{"formula": "Ba₂In₅P₅", "sg": "No. 62", "case": "Se_P center, site 4c at 0.38 0.25 0.51, in the growth that favours it most", "xc": "r2SCAN+rVV10 with HSE06 band edges", "ΔEf(q = +1) with the Fermi energy at the VBM [eV]": 0.64, "ΔEf(q = 0) with the Fermi energy at the VBM [eV]": 1.48, "ΔEf(q = -1) with the Fermi energy at the VBM [eV]": 2.60}
{"formula": "SrCrNiAs₂", "sg": "No. 119", "xc": "r2SCAN", "number of electrons in occupied 4p states per As atom": 4.2, "occupied As 4p band center relative to the Fermi level [eV]": -3.60}
{"formula": "CoNiCu₄Al₄", "sg": "No. 8", "case": "+1% uniaxial strain along [001]", "xc": "PBEsol", "electronic DOS in a window of about ±0.2 eV centered on the Fermi energy [states/eV per atom]": 0.533, "ΔE vs. the undeformed cell [meV/atom]": 0.495, "uniaxial stress (tension positive) [GPa]": 1.346}
{"formula": "LiSnSbS4", "sg": "Imma", "xc": "r2SCAN", "shortest Li–S distance [Å]": 2.42, "shortest Sn–S distance [Å]": 2.54, "shortest Sb–S distance [Å]": 2.74}
{"formula": "m-hafnium oxide", "case": "N_O–Y_Hf", "xc": "PBE0", "remark": "the host may rearrange around N_O–Y_Hf(+1)", "binding energy for N_O[2+] + Y_Hf[-] → (N_O–Y_Hf)[+] (energy cost of separating the pair) [eV]": 0.56}
{"formula": "Sc₄SnTe₄", "sg": "No. 12", "xc": "r2SCAN+rVV10", "unscreened intraband plasma energy [eV]": 1.53, "minimum Drude plasma frequency over polarization directions [eV]": 1.39, "first (lowest) plasmon energy [eV]": 16.03, "solar absorptance of an opaque sample [%]": 59, "daylight transmission at 10 nm thickness [%]": 37, "energy width ΔE of the hyperbolic window [eV]": 0.00}
{"formula": "Bi10O12(SeO4)3", "sg": "C2", "case": "F on O's site, site 4c at 0.22 0.28 0.31, in equilibrium with the phases into which the crystal would decompose", "xc": "r2SCAN with HSE06 band edges", "ΔEf(q = +1) with the Fermi energy at the VBM [eV]": -1.39, "ΔEf(q = 0) with the Fermi energy at the VBM [eV]": 1.19, "ΔEf(q = -1) with the Fermi energy at the VBM [eV]": 2.19}
{"formula": "SnGeS₂", "sg": "No. 26", "case": "p-type carriers", "xc": "HSE06 with spin–orbit coupling", "Seebeck coefficient S at T = 300 K and doping concentration 1e+18 cm⁻³ [μV/K]": 405, "Seebeck coefficient S at T = 300 K and doping concentration 1e+19 cm⁻³ [μV/K]": 215, "Seebeck coefficient S at T = 300 K and doping concentration 1e+20 cm⁻³ [μV/K]": 80, "Seebeck coefficient S at T = 300 K and doping concentration 1e+21 cm⁻³ [μV/K]": 57}
{"formula": "C₆H₆N₂O₈U", "sg": "No. 7", "xc": "r2SCAN+rVV10", "number of electrons in occupied 2p states per O atom": 4.6, "barycentre of the filled part of the O 2p band referenced to the valence band edge Ev [eV]": -3.02, "number of electrons in occupied 2p states per N atom": 3.6, "barycentre of the filled part of the N 2p band referenced to the valence band edge Ev [eV]": -4.20, "number of electrons in occupied 1s states per H atom": 0.5, "barycentre of the filled part of the H 1s band referenced to the valence band edge Ev [eV]": -6.31}
{"formula": "CsAg₃Ta₁₂O₃₂", "sg": "No. 16", "xc": "HSE06", "theoretical energy gap [eV]": 3.79}
{"formula": "Zr₅TiIr₆", "sg": "No. 12", "xc": "r2SCAN", "Fermi-level DOS including spin-orbit effects [per eV per atom]": 0.35, "atomisation energy per atom including spin-orbit effects [eV/atom]": 6.88}
{"formula": "Y₆Sb₃AsSe₂", "sg": "No. 5", "xc": "PET-OMat-S (machine-learned potential)", "modulus of rigidity (Hill average) [GPa]": 38.68, "E_Hill [GPa]": 96.83, "maximum zone-centre phonon frequency ω_max of the modelled cell [cm^-1]": 198.6, "E_mix (ref. Y₃Sb₂Se and Y₃As₂Se, both Immm) [meV/atom]": 8.653, "Poisson's ratio (Voigt–Reuss–Hill average)": 0.252, "polycrystalline P-wave velocity [km/s]": 4.492}
{"formula": "BaMnO₃ (barium manganite)", "sg": "No. 187", "xc": "r2SCAN", "maximal altermagnetic spin-splitting energy [eV]": 0.05, "avg. altermagnetic splitting ΔE_avg [eV]": 0.006, "altermagnetic (AM) stabilisation energy ΔE = min(E_non-AM) − min(EAM) [meV per magnetic atom]": 5.0}
{"formula": "Ge3Si2C", "sg": "P3m1", "case": "at 6 GPa", "xc": "WC", "theoretical energy gap [eV]": 0.00}
{"formula": "SrPd₃Te", "sg": "No. 107", "xc": "r2SCAN", "Sr 4d projected DOS at the Fermi level (states/eV per Sr atom)": 0.48, "Pd 4d projected DOS at the Fermi level (states/eV per Pd atom)": 0.58, "Te 5s projected DOS at the Fermi level (states/eV per Te atom)": 0.088, "Te 5p projected DOS at the Fermi level (states/eV per Te atom)": 0.87}
{"formula": "Ag₂BiScSe₄", "sg": "No. 10", "case": "p-type carriers", "xc": "r2SCAN with spin–orbit coupling", "remark": "The undoped crystal's own electrons and holes change the coefficient by 10 μV/K or more up to 10¹⁸ per cm³ at 600 K and up to 10¹⁹ at 900 K, and the second set's often at heavier doping and lower temperature too. Those values hang on the gap, and on giving electrons and holes the same relaxation time. r2SCAN usually makes a gap too narrow. HSE06 gives these bands a gap of 0.70 eV", "Seebeck coefficient S at T = 600 K and doping concentration 1e+18 cm⁻³ [μV/K]": 420, "Seebeck coefficient S at T = 600 K and doping concentration 1e+19 cm⁻³ [μV/K]": 275, "Seebeck coefficient S at T = 600 K and doping concentration 1e+20 cm⁻³ [μV/K]": 157, "Seebeck coefficient S at T = 600 K and doping concentration 1e+21 cm⁻³ [μV/K]": 75}
{"formula": "LiNbO₂(0001)/Ta₃N₅(001)", "xc": "r2SCAN+rVV10 with HSE06 band edges", "VBO (film relative to the substrate) [eV]": 1.15, "CBO (film relative to the substrate) [eV]": 1.28}
{"formula": "HgCr2S4", "sg": "Fd-3m", "xc": "HSE06+D3", "remark": "D3 may have made this false", "μ_spin(Cr) [Bohr magnetons]": 2.84, "experiment": "ordered moment = 2.71 μB (for Cr, 4.2 K)"}
{"formula": "Cu₃P₈S₆Cl₃", "sg": "No. 62", "xc": "r2SCAN", "energy above hull (E_hull) [meV/atom]": 0.0, "cohesive energy [eV/atom]": 3.40, "density [g/cm^3]": 2.59}
{"formula": "SrCa2Au3", "sg": "P4/mmm", "xc": "r2SCAN", "shear modulus μ [GPa]": 21.2, "elastic modulus [GPa]": 55.8, "Poisson coefficient": 0.32, "density [g/cm^3]": 8.48, "B [GPa]": 51.4, "elastic anisotropy index Aᵁ": 0.02}
{"formula": "RhGa", "sg": "No. 198", "xc": "r2SCAN", "unscreened plasma frequency [eV]": 1.17, "√⟨v_F²⟩ [×10⁵ m/s]": 2.05, "λ × ρ0 [×10⁻¹⁶ Ω m²]": 81.5}
{"formula": "Tl2Te2Se3", "sg": "C2/m", "xc": "r2SCAN+rVV10", "unscreened intraband plasma energy [eV]": 4.09, "minimum Drude plasma frequency over polarization directions [eV]": 0.94, "first (lowest) plasmon energy [eV]": 13.86, "solar absorptance of an opaque sample [%]": 58, "daylight transmission at 10 nm thickness [%]": 41, "energy width ΔE of the hyperbolic window [eV]": 0.86}
{"formula": "SiC (silicon carbide)", "sg": "No. 194", "xc": "N12", "theoretical lowest direct band-gap energy E_dir [eV]": 1.124, "experiment": "SiC (cubic, F-43m): smallest direct gap = 6.0 eV (300 K)"}
{"formula": "GeSe₂ (germanium diselenide)", "sg": "No. 152", "xc": "r2SCAN-L", "heat of formation [eV/atom]": -0.19, "experiment": "GeSe2 (P21/c): formation enthalpy = -102 kJ/mol (by combustion calorimetry in fluorine)"}
{"formula": "W₂Al₃Ge", "sg": "No. 1", "xc": "r2SCAN", "W 5d projected DOS at the Fermi level (states/eV per W atom)": 0.46, "Al 3p projected DOS at the Fermi level (states/eV per Al atom)": 0.081, "Ge 4s projected DOS at the Fermi level (states/eV per Ge atom)": 0.015, "Ge 4p projected DOS at the Fermi level (states/eV per Ge atom)": 0.053}
{"formula": "TlAgBe₂F₆", "sg": "No. 15", "xc": "r2SCAN", "conduction-band effective mass [m₀]": 1.00}
{"formula": "Mn3Sn2", "sg": "Pnma", "xc": "r2SCAN", "average Bader volume of Mn [Å³]": 14.0, "average Bader volume of Sn [Å³]": 25.2}
{"formula": "arsenopyrite-type RuSbTe", "sg": "No. 14", "case": "v_Ru center", "xc": "r2SCAN with HSE06 band edges", "remark": "further charges may be stable", "zero-phonon transition energy for electron capture by the q = +1 defect [eV]": 0.56, "Franck–Condon shift for electron capture at charge +1 [eV]": 0.08, "Eem (radiative e⁻ capture, initial charge +1) [eV]": 0.47, "photoluminescence linewidth at 300 K for recombination of a conduction-band electron with the defect in charge state +1 [eV]": 0.15}
{"formula": "SnₓRh₁₋ₓS (x = 0.625)", "sg": "No. 62", "case": "configurationally random alloy", "xc": "r2SCAN+rVV10", "average Sn–Sn nearest-neighbor distance [Å]": 3.07, "⟨dNN(Sn–Rh)⟩ [Å]": 2.70, "⟨dNN(Sn–S)⟩ [Å]": 2.66, "average Rh–Rh nearest-neighbor distance [Å]": 3.02, "⟨dNN(Rh–S)⟩ [Å]": 2.39}
{"formula": "polar orthorhombic zirconia", "case": "Cr_Zr center", "xc": "HSE06", "zero-phonon transition energy for electron capture by the q = 0 defect [eV]": 3.82, "Franck–Condon shift for electron capture at charge 0 [eV]": 1.38, "average vibrational quantum for electron capture by a centre of charge 0 [meV]": 76, "lower bound on the electron–phonon coupling strength (Huang–Rhys S) for electron capture at defect charge 0": 18.3, "classical barrier for nonradiative electron capture in the 0 charge state [eV]": 1.07, "Eem (radiative e⁻ capture, initial charge 0) [eV]": 2.43}
{"formula": "LuZnSn₂", "case": "(100) slab, about 8 Å thick, with Y for the outermost Lu", "xc": "r2SCAN", "E_vac − EF [eV]": 3.83}
{"formula": "KSb(PO₄)₂", "sg": "No. 148", "case": "p-type carriers", "xc": "HSE06 with spin–orbit coupling", "max. power factor/τ (T = 300 K) [×10¹⁰ W/(m K² s)]": 17, "max. power factor/τ (T = 600 K) [×10¹⁰ W/(m K² s)]": 23, "max. power factor/τ (T = 900 K) [×10¹⁰ W/(m K² s)]": 21}